Calculated properties

Formula & Symmetry & Theory & Volume per atom [A^3/atom] & lab value \\
\hline
RbO3Cl & R3m & revPBE+D3(BJ) & 17.9 & volume 17.51 Å³/atom (diffraction) \\
LiV2O4 & Fd-3m & r²SCAN+U & 10.0 & volume 10.00 Å³/atom (295 K, diffraction) \\
orthorhombic RbFeCl4 & Cmcm, orthorhombic & r²SCAN+U+rVV10 & 26.9 & RbFeCl4 (Pnma): volume 31.08 Å³/atom (293 K, diffraction) \\
TlCaBr3 & Cmcm & HSEsol & 31.7 & - \\
monoclinic MgWO4 & P2/c, monoclinic & r²SCAN+rVV10 & 12.1 & volume 10.98 Å³/atom (diffraction) \\
zinc blende InP & F-43m, cubic & DFT (PBE) & 26.4 & volume 25.27 Å³/atom (diffraction) \\
Zr2Se3S3 & Pm & r²SCAN+rVV10 & 22.9 & - \\
CsGeI3 & R3m & DFT (r2SCAN) & 44.6 & volume 42.79 Å³/atom (293 K, diffraction) \\
Ti5WSi4 & P4/m & DFT (r2SCAN) & 14.8 & - \\
Cs2ThF6 & P-3 & hybrid DFT (HSE06) & 23.5 & - \\
In3W & Fm-3m & DFT (PBEsol) & 20.6 & - \\
tetragonal NbIr & P4/mmm, tetragonal & DFT (PBE) & 16.1 & volume 15.66 Å³/atom (diffraction) \\